Simulation summary

Crystal	Symmetry	Case	Functional	Remark	Result	measured
Co2RhIrSe8	P2/m	-	DFT (r2SCAN)	-	mean atomic volume 19 Å³ per atom	-
Ca2SnS4	Cmmm	neutral S vacancy, sulfur-rich environment	DFT (r2SCAN)	-	E_f 2.1 eV	-
ScHf2Zr3N6	C2/m	-	DFT (r2SCAN)	-	Re(ε) at 633 nm -13; Im(ε) at 633 nm 2.1	-
Sc2InN	P63/mmc	-	DFT (r2SCAN)	-	Re(ε) at 633 nm 1.3; Im(ε) at 633 nm 14	-
AgBiS2	R-3m	-	r2SCAN+rVV10	-	calculated E_g (direct) 2.21 eV; calculated band gap including spin-orbit coupling 0.95 eV	AgBiS2 (alloy, Fm-3m): band gap 0.98 eV (295 K, UV-Vis-NIR absorption)
Cd0.375Mg0.625Se/Zn0.3125Mg0.6875Se on InP(001)	-	-	HSE06 + spin-orbit coupling	-	conduction band offset ΔE_c (positive if lower in Cd0.375Mg0.625Se) 0.346 eV; valence band offset ΔE_v (positive if lower in Zn0.3125Mg0.6875Se) 0.087 eV; calculated band gap E_g of Cd0.375Mg0.625Se 2.562 eV; calculated band gap E_g of Zn0.3125Mg0.6875Se 2.995 eV	-
KLaPdO3	C2/m	-	DFT (r2SCAN)	-	E_above_hull 0.0 meV per atom; cohesion energy 5.08 eV atom⁻¹; crystallographic density D_x 5.74 g/cm3	-
Li2In2SiSe6	Cc	H in an interstitial position	r2SCAN+rVV10 with HSE06 band edges	-	(+1/-1) level relative to the valence band maximum 1.96 eV; (+1/-1) level's depth below the conduction band minimum 0.49 eV	-
Na4RuH6	R-3c	-	DFT (r2SCAN)	-	Na RMS displacement per axis at 298 K 0.154 Å; Ru RMS displacement per axis at 298 K 0.101 Å; H RMS displacement per axis at 298 K 0.176 Å	-
PdNi2InSb	P3m1	-	MACE-MPA-0 (machine-learned potential)	without LO-TO splitting	top zone-centre optical mode 239 cm⁻¹	-
Nb2Co3Ge	P63/mmc	-	DFT (r2SCAN)	-	Re(ε) at 633 nm -0.52; Im(ε) at 633 nm 25	-
In2Al3P4Sb	R3m	(11-20) biaxial strain, ε = +1%	DFT (r2SCAN)	-	mean atomic volume 25 Å³ per atom	-
Fe0.75Co0.25Pt	P4/mmm	random alloy	DFT (r2SCAN)	-	average Fe–Fe nearest-neighbor distance 2.77 Å; average Fe–Co bond length 2.66 Å; average Fe–Pt bond length 2.68 Å; average Co–Co nearest-neighbor distance 2.77 Å; average Co–Pt bond length 2.68 Å	-
MgV2O2F6	P1	-	r2SCAN+U	-	Curie transition temperature 23 K; mean-field transition temperature T_MF 165 K; Curie–Weiss temperature 165 K; spin-wave bandwidth 168 meV	-
BaSr2In	P4mm	-	DFT (r2SCAN)	-	mean atomic volume 47 Å³ per atom	-
Ca3CuIrO6	C2/c	-	hybrid DFT (HSE06)	-	calculated bandgap 1.6 eV	-
TiIr4Zn2Sn	P4/mmm	-	DFT (r2SCAN)	-	product of resistivity and electron mean free path along the least favourable axis 32.6 ×10⁻¹⁶ Ω m²	-
I41/a SrZnF4(112) on P-1 Bi4O7(010)	-	-	r2SCAN+rVV10 with HSE06 band edges	-	valence band offset ΔE_v (positive if lower in Bi4O7) -4.86 eV; conduction band offset ΔE_c (positive if lower in Bi4O7) 0.71 eV	-
ordered Hf0.75Zr0.25C	P4/mmm	-	DFT (r2SCAN)	-	cell parameter a 3.295 Å; unit cell dimension c 9.314 Å	-
La4SbAs3	Pmmm	-	r2SCAN+rVV10	-	elastic tensor component C11 119 GPa; elastic tensor component C12 21.6 GPa; elastic tensor component C13 60.7 GPa; elastic tensor component C22 157 GPa; elastic tensor component C23 21.6 GPa; elastic tensor component C33 120 GPa	-
Ta4SnC2As	P-6m2	-	PET-OMat-S (machine-learned potential)	without LO-TO splitting	top zone-centre optical mode 634 cm⁻¹	-
CaPdAu3	Cmcm	-	DFT (r2SCAN)	-	plasma energy 4.23 eV; v_F,rms 6.27 ×10⁵ m/s; figure of merit ρ_0λ 18.6 ×10⁻¹⁶ Ω m²; lowest free-carrier plasma energy 3.78 eV; ħω_p (max) 4.50 eV; resistivity–mean free path product along the best axis 16.4 ×10⁻¹⁶ Ω m²	-
ScMgPdCu	F-43m	-	DFT (r2SCAN)	-	volume-normalized absorption cross section of a small nanosphere in water (400–700 nm) 33 μm²/μm³; volume-normalized absorption cross section of a small nanosphere in water (700–1350 nm) 3.0 μm²/μm³	-
OsIr7	Fm-3m	-	DFT-PBEsol	-	density of states within about 0.2 eV of the Fermi energy 0.854 states/eV per atom	-
CoZn2Si	P63/mmc	-	DFT (r2SCAN)	-	interband ε_2 at 0.5 eV 19; interband ε_2 at 0.75 eV 16; interband ε_2 at 1 eV 11; interband ε_2 at 1.25 eV 15; interband ε_2 at 1.5 eV 15; interband ε_2 at 2 eV 13	-
SiC (silicon carbide)	C2/m	uniaxial [100] strain of -3.6%	PBE0	-	mean atomic volume 10 Å³ per atom	unstrained SiC (R3m): volume 10.33 Å³/atom (diffraction)
pyrite-type zinc diselenide	-	(1 1 0) face, top layer ZnSe2 (out of Zn2Se2), then Se, from the bulk band edges	hybrid DFT (HSE06)	-	surface ionisation energy 5.4 eV	-
ZnNi2IrO6	R3	at T = 600 K	r2SCAN+U	-	median mean free path of heat carriers 21 nm; v_median of heat-carrying phonons 3.0 km/s; median phonon scattering time for heat-carrying modes 6.1 ps	-
Ba2LaAlS5	Cmc21	at T = 600 K	r2SCAN+rVV10	-	lattice thermal conductivity (k_L) 1.2 W/m·K; κ_lat without phonon-isotope scattering 1.2 W/m·K; lattice contribution to the thermal conductivity with 100 nm grains 0.98 W/m·K; lattice heat diffusivity 0.78 mm²/s; constant-volume heat capacity 1.49 MJ/(m³ K); heat-capacity-weighted anharmonic linewidth (% of frequency) 4.0	-
LiInO2 (lithium indium oxide)	R-3m	-	MACE-MPA-0 (machine-learned potential)	-	bulk modulus B 94 GPa	-
Pnma NiSi (001)/Ia-3 Sc2O3 (110) stack	-	-	r2SCAN+rVV10	-	shortest distance across the interface 1.70 Å; dipole-induced potential shift at the interface 2.32 eV	-
ScTiCu4Ga2	P4/mmm	-	LDA (VWN)	-	density of states within about 0.2 eV of the Fermi energy 0.738 states/eV per atom	-